Q: What does DFT (r2SCAN) give for Zr₂RuGa₈ [P4/mmm] (remark: metallic, and in good metals electrons carry most of the heat)?
A: The bulk over shear modulus is 2.37, the longitudinal sound speed is 4.84 km/s, the transverse sound speed is 2.52 km/s, the mean sound speed is 2.82 km/s, the Debye temperature is 327 K and the minimum lattice thermal conductivity is 0.83 W/(m K).

Task: estimate the r²SCAN+U result for ZnNiAlO₄ [C2/c].
Answer: bulk over shear modulus 2.27, longitudinal sound speed 7.73 km/s, transverse sound speed 4.07 km/s, mean sound speed 4.55 km/s, Debye temperature 637 K and minimum lattice thermal conductivity 2.0 W/(m K)

Experiment gives FeGe (P213) a Debye temperature of 390 K (cubic B20, single crystal, calorimetric, low-temperature specific heat). Experiment gives FeGe (P6/mmm) a mean speed of sound of 3.06 km/s (powder, 298 K, 57Fe nuclear inelastic scattering).
Q: What does DFT (r2SCAN) give for B20 FeGe [P213]?
A: The bulk over shear modulus is 1.60, the longitudinal sound speed is 4.89 km/s, the transverse sound speed is 2.86 km/s, the mean sound speed is 3.17 km/s, the Debye temperature is 399 K and the minimum lattice thermal conductivity is 1.1 W/(m K).

Q: What does DFT (r2SCAN) give for ZrTi2Zn [P4/mmm] (remark: metallic, and in good metals electrons carry most of the heat)?
A: The bulk over shear modulus is 1.88, the longitudinal sound speed is 5.11 km/s, the transverse sound speed is 2.85 km/s, the mean sound speed is 3.17 km/s, the Debye temperature is 362 K and the minimum lattice thermal conductivity is 0.88 W/(m K).

Q: What does DFT (r2SCAN) give for HfZrMnRh [P4mm] (remark: metallic, and in good metals electrons carry most of the heat)?
A: The bulk over shear modulus is 2.29, the longitudinal sound speed is 5.12 km/s, the transverse sound speed is 2.69 km/s, the mean sound speed is 3.01 km/s, the Debye temperature is 352 K and the minimum lattice thermal conductivity is 0.90 W/(m K).

Task: estimate the DFT (r2SCAN) result for PdAu4Sn [C2/m] (remark: metallic, and in good metals electrons carry most of the heat).
Answer: bulk over shear modulus 7.10, longitudinal sound speed 3.20 km/s, transverse sound speed 1.10 km/s, mean sound speed 1.25 km/s, Debye temperature 143 K and minimum lattice thermal conductivity 0.44 W/(m K)

Q: What does DFT (r2SCAN) give for LaZrNi₁₀ [Pmmm] (remark: metallic, and in good metals electrons carry most of the heat)?
A: The bulk over shear modulus is 2.29, the longitudinal sound speed is 5.57 km/s, the transverse sound speed is 2.93 km/s, the mean sound speed is 3.27 km/s, the Debye temperature is 412 K and the minimum lattice thermal conductivity is 1.1 W/(m K).

Q: What does r²SCAN+U give for CuCrF6 [R-3]?
A: The bulk over shear modulus is 1.15, the longitudinal sound speed is 5.33 km/s, the transverse sound speed is 3.38 km/s, the mean sound speed is 3.71 km/s, the Debye temperature is 496 K and the minimum lattice thermal conductivity is 1.4 W/(m K).